Simulation summary

Task: estimate the DFT-HSE06 result for the neutral point defect V_{N} (site 1 of 2) in Nb2CN (P-6m2) (48-site supercell).
Answer: density of states within about 0.4 eV of the Fermi energy 0.365 states/eV per atom

Task: estimate the DFT-r2SCAN result for TiSi2O6 (Pbcn).
Answer: formation enthalpy -3.09 eV/atom

Task: estimate the MS2 result for Ba2ZrS4 (I4/mmm).
Answer: cell length a 4.976 Å and lattice constant c 15.750 Å
As measured, Ba2ZrS4 (I4/mmm) has a = 4.854, c = 15.911 Å (single crystal, 100 K, single-crystal X-ray diffraction).

Task: estimate the r²SCAN+rVV10 result for Rb2HfTeS2 (Cmcm).
Answer: distance to the convex hull 0.0 meV per atom, crystal binding energy relative to isolated atoms 4.44 eV/atom, density 4.62 g/cc and spin-orbit-corrected formation energy per atom -1.600 eV/atom

Task: estimate the DFT-r2SCAN result for Ca2ZnAsP (P21/m).
Answer: formation enthalpy -1.11 eV/atom

Q: What does r²SCAN and r²SCAN+rVV10 give for C10H26O6P2Sn (P-1)?
A: The static dielectric constant is 3.6.

Task: estimate the DFT-r2SCAN result for NiCu2Au (Pmmm).
Answer: nickel 3d occupation number per atom 9.0, centre of gravity of the occupied Ni 3d states with respect to the Fermi energy -1.20 eV, copper 3d occupation number per atom 9.8, centre of gravity of the occupied Cu 3d states with respect to the Fermi energy -2.62 eV, gold 5d occupation number per atom 9.7 and centre of gravity of the occupied Au 5d states with respect to the Fermi energy -4.92 eV

Q: What does r²SCAN, harmonic give for ThCu2As2 (Pnma)?
A: The ω_max (r2SCAN) is 248 cm⁻¹, the r2SCAN ω_min at q-points doubling the primitive cell (< 0 if imaginary) is 26 cm⁻¹ and the upper bound over lower bound of the lowest forbidden phonon frequency range (DFT-r2SCAN, 1 if there is none) is 1.06.

Q: What does r²SCANh give for RuNO2F6 (Cmmm) (under 3 GPa)?
A: The max. atomic spin moment ms is 1.868 μB.

Task: estimate the DFT-PBEsol result for the (1 0 0) facet of Hf4Se (I-42d) (film thickness 12.4 Å).
Answer: computed energy gap 0.00 eV

Q: What does DFT-r2SCAN give for Cr4SnSe8 (F-43m)?
A: The rms vibrational amplitude of chromium along a single axis at T = 0 K is 0.044 Å, the rms vibrational amplitude of tin along a single axis at T = 0 K is 0.037 Å and the rms vibrational amplitude of selenium along a single axis at T = 0 K is 0.042 Å.

Task: estimate the DFT-r2SCAN result for the (0 1 1) facet of Ba2YCu2CoO7 (Pmmm) (outermost layer half a layer of O, subsurface CuO).
Answer: surface relaxation Δz of the outer O atoms (relative to the slab center, outward positive) -0.30 Å

Q: What does a hydrogen-like model (on r²SCAN's band mass) give for the point defect Pt_{Mn} in 8-MnP4 (remark: a hydrogen-like estimate)?
A: The acceptor ionization energy ΔEA from the valence band edge is 0.05 eV.

Task: estimate the DFT-r2SCAN result for AgPu2O8 (C2/m).
Answer: computed energy gap 0.22 eV

Task: estimate the DFT-r2SCAN result for Ti2W4Al3C3 (C2/c).
Answer: cell volume per atom 13.2 Å³ per atom

Q: What does r²SCAN+rVV10 give for the (0 1 0) facet of Bi2S3 (P21/c)?
A: The surface ionisation energy is 5.43 eV.

Q: What does GAM give for Fr2AgBiBr2Cl4 (I4/mmm)?
A: The hole effective mass (harmonic mean over directions) is 0.442 m₀.

Task: estimate the r²SCAN + spin-orbit coupling result for HfHCl3 (Ima2).
Answer: valence-band spin splitting 3 meV and conduction-band spin splitting 2 meV

Q: What does DFT-r2SCAN give for Ta2NbPt3 (Pmma) (remark: metallic, and in good metals electrons carry most of the heat)?
A: The K/μ is 2.08, the longitudinal wave velocity is 4.89 km s⁻¹, the speed of sound (transverse waves) is 2.65 km s⁻¹, the mean sound velocity vm is 2.96 km s⁻¹, the Debye temperature θD is 348 K and the theoretical minimum κL is 0.89 W m⁻¹ K⁻¹.

Task: estimate the PBE0 result for ZnTeO3 (Pnma).
Answer: cell volume per atom 12.3 Å³ per atom
When ZnTeO3 (Pbca) is measured, the volume is 14.46 Å³/atom (diffraction).

Task: estimate the DFT-r2SCAN result for BaRh2As2 (C2/c).
Answer: Ba 5d partial density of states at the Fermi level per eV per Ba atom 0.29, Rh 4d partial density of states at the Fermi level per eV per Rh atom 0.52, As 4s partial density of states at the Fermi level per eV per As atom 0.042 and As 4p partial density of states at the Fermi level per eV per As atom 0.30

Q: What does r²SCAN+rVV10 give for the B2O3 (01−11)/In (101) interface (remark: this method failed a lab check: a work of adhesion's change between two substrates)?
A: The work of separation W_sep is 0.24 J/m², the Wad (capped at 2γ_metal) is 0.24 J/m² and the contact angle θ is 122 degrees.

Q: What does optB88-vdW give for rock-salt PuP?
A: The density of states within about 0.4 eV of the Fermi energy is 2.631 states/eV per atom, the spin polarization near the Fermi level is 93.07 % and the max. atomic spin moment ms is 4.825 μB.
In experiments on it, the ordered moment is 0.77 μB (NaCl type, for Pu, neutron diffraction).

Task: estimate the r²SCAN+U result for CoO2 (C2/m).
Answer: bulk modulus K 130 GPa